Calculated properties

Formula & Space group & Case & Theory & Remark & Result & experimental value \\
\hline
BaSrMnS3 & Pnma & - & r²SCAN+rVV10 & - & slope of E$_{g}$ versus pressure -46.0 meV/GPa; calculated bandgap volume deformation potential α$_{V}$ 2.16 eV; calculated volume deformation potential of the minimum direct band gap 2.16 eV; d ln M/d ln V 0.09; B 47.0 GPa & - \\
MnHfAs$_{2}$O$_{8}$ & I$\bar{4}$m2, No. 119 & neutral V$_\text{O}$ (3-fold site), 36-atom cell, μ$_{i}$ = μ$_{i}$(pure element) & GGA-PBEsol & not the ground state & formation energy E$_{f}$ 2.21 eV & - \\
TiWCr & I4mm, No. 107 & - & r²SCAN & - & N(E$_{F}$) 0.96 per eV per atom & - \\
Pt$_{5}$InSi & P4/mmm, No. 123 & - & r²SCAN & - & absorptive part of the interband relative permittivity at 0.5 eV 35; absorptive part of the interband relative permittivity at 0.75 eV 32; absorptive part of the interband relative permittivity at 1 eV 30; absorptive part of the interband relative permittivity at 1.25 eV 47; absorptive part of the interband relative permittivity at 1.5 eV 37; absorptive part of the interband relative permittivity at 2 eV 25 & - \\
ReGaSi & P4/nmm & (110) surface, 6.7 Å film & r²SCAN & - & electron work function 4.30 eV & - \\
amorphous La$_{2}$Hf$_{2}$O$_{7}$ & - & Zr$_\text{Hf}$ & HSE06 & this method failed its lab check; a learned potential made the glass & standard deviation over sites of the 0/-1 transition level above the valence band edge 0.23 eV & - \\
TiTaCo$_{2}$ & P4/mmm, No. 123 & - & r²SCAN & - & Ti-site V$_{zz}$ -1.09 ×10²¹ V/m²; asymmetry parameter of the electric field gradient at Ti 0.00; Ti quadrupolar coupling constant C$_{Q}$ (absolute value) 6.51 MHz; highest-frequency Ti NQR line 1.40 MHz; Ta-site V$_{zz}$ 5.02 ×10²¹ V/m²; asymmetry parameter of the electric field gradient at Ta 0.00 & - \\
HfTiMoNi & P4mm, No. 99 & fixed HfTiMoPd cell & r²SCAN & - & resistivity–mean free path product in the basal plane 8.888 10⁻¹⁶ Ω m²; out-of-plane (c-axis) ρλ product 16.57 10⁻¹⁶ Ω m² & - \\
Mg$_{2}$HgZnS$_{4}$ & I$\bar{4}$2m, No. 121 & - & r²SCAN & signs depend on the cell's orientation & Pockels tensor component r$_{63}$ 4.20 pm/V; Pockels tensor component r$_{41}$ 2.93 pm/V & - \\
Sr$_{2}$CdAs$_{2}$ & Cmc2$_{1}$, No. 36 & - & HSE06+D3 & - & cell volume per atom 27.2 Å³ per atom & volume 28.52 Å³/atom (150 K, diffraction) \\
Cs$_{3}$TiF$_{8}$ & Cmcm, No. 63 & - & r²SCAN & - & calculated E$_{gap}$ 2.47 eV & - \\
La2Pd2Bi & P4/mbm & (110) surface, ending in half a plane of Bi over La & r²SCAN+rVV10 & - & electron work function 3.78 eV & - \\
Al & I4/mmm & - & r²SCAN & - & L* value 98; redness (a*) 0.00; b* 0.00; CIELAB chroma C* 0.00 & - \\
AgAlS$_{2}$(101)/Zn$_{2}$SnO$_{4}$(010) [spinel (110)] junction & - & - & r²SCAN+rVV10 & - & ideal work of separation 1.32 J m⁻²; shortest distance across the interface 1.72 Å; interfacial dipole 0.888 eV & - \\
Y$_{3}$Co$_{4}$B$_{4}$N$_{3}$ & I4/mmm, No. 139 & - & r²SCAN & - & ΔE$_{f}$ -0.99 eV/atom & - \\
In$_{2}$MoO$_{6}$ & P4$_{2}$/mnm, No. 136 & - & r²SCAN with spin–orbit coupling & The undoped crystal's own electrons and holes change the coefficient by 10 μV/K or more up to 10¹⁸ per cm³ at 900 K, and the second set's often at heavier doping and lower temperature too. Those values hang on the gap, and on giving electrons and holes the same relaxation time. r2SCAN usually makes a gap too narrow. HSE06 gives these bands a gap of 2.32 eV & conductivity-to-relaxation-time ratio (undoped, a direction, 900 K) 0.0012 ×10¹⁸ per Ω m s; σ$_{c}$/τ (undoped, 900 K) 0.0027 ×10¹⁸ per Ω m s & - \\
SnZrPb$_{2}$O$_{7}$ & C2, No. 5 & - & GGA-PBEsol & - & lowest ω$_{opt}$(Γ) (< 0 if imaginary) -77.42 cm-1 & - \\
Cr5Fe & Cmmm & - & r²SCAN & - & shortest Cr–Cr bond length 2.51 Å; closest Cr–Fe contact distance 2.51 Å & - \\
4H-SiC channel with an a-Ti$_{0.6}$La$_{0.4}$O$_{1.31}$N$_{0.33}$ dielectric & - & - & r²SCAN with hybrid band edges & a learned potential made the glass & valence-band offset (semiconductor minus the insulator) 1.251 eV & - \\
TiV$_{3}$Al$_{2}$ & P4/nmm, No. 129 & - & r²SCAN with spin–orbit coupling & - & magneto-crystalline anisotropy energy density K$_{MCA}$ -0.15 MJ/m³; magnetocrystalline anisotropy energy -0.028 meV per magnetic atom & - \\
Ba$_{2}$Sn$_{2}$As$_{2}$P & C2/m, No. 12 & - & r²SCAN+rVV10 & - & average interband contribution to Im(ε) in the 800–2500 nm range 7.2 & - \\
Ti$_{2}$V$_{3}$Ni & R$\bar{3}$m, No. 166 & - & r²SCAN & - & absorptive part of the interband relative permittivity at 3 eV 17; absorptive part of the interband relative permittivity at 5 eV 8.9 & - \\
AgCd$_{2}$GaSe$_{4}$ & I$\bar{4}$2m, No. 121 & - & GW (G₀W₀@HSE06) & - & calculated smallest direct gap 1.682 eV & AgCd2GaSe4 (Pmn21): band gap 1.7 eV (293 K, optical absorption edge) \\
SnCl4 & P21/c & - & r²SCAN+rVV10 & - & number of 5s electrons per tin atom in filled states 1.0; centre of gravity of the occupied Sn 5s states with respect to the top of the valence band -7.80 eV; number of 5p electrons per tin atom in filled states 1.7; number of 3p electrons per chlorine atom in filled states 5.4; centre of gravity of the occupied Cl 3p states with respect to the top of the valence band -1.15 eV & - \\